Task: estimate the r2SCAN+U result for LiFeO2 (lithium iron dioxide) [#60].
Answer: heat of formation -1.88 eV/atom
Experiment gives LiFeO2 (alloy, Fm-3m) a formation enthalpy of -750.7 kJ/mol (solution calorimetry).

Q: What does r2SCAN+rVV10 give for NiAs-type IrTe (without spin polarization)?
A: The heat of formation is 0.07 eV/atom.

Task: estimate the DFT (r2SCAN) result for RbLa2PaO6 [P-3m1].
Answer: heat of formation -3.51 eV/atom

Task: estimate the MACE-MPA-0 (machine-learned potential) result for TiRhCoAl [P4mm].
Answer: heat of formation -0.76 eV/atom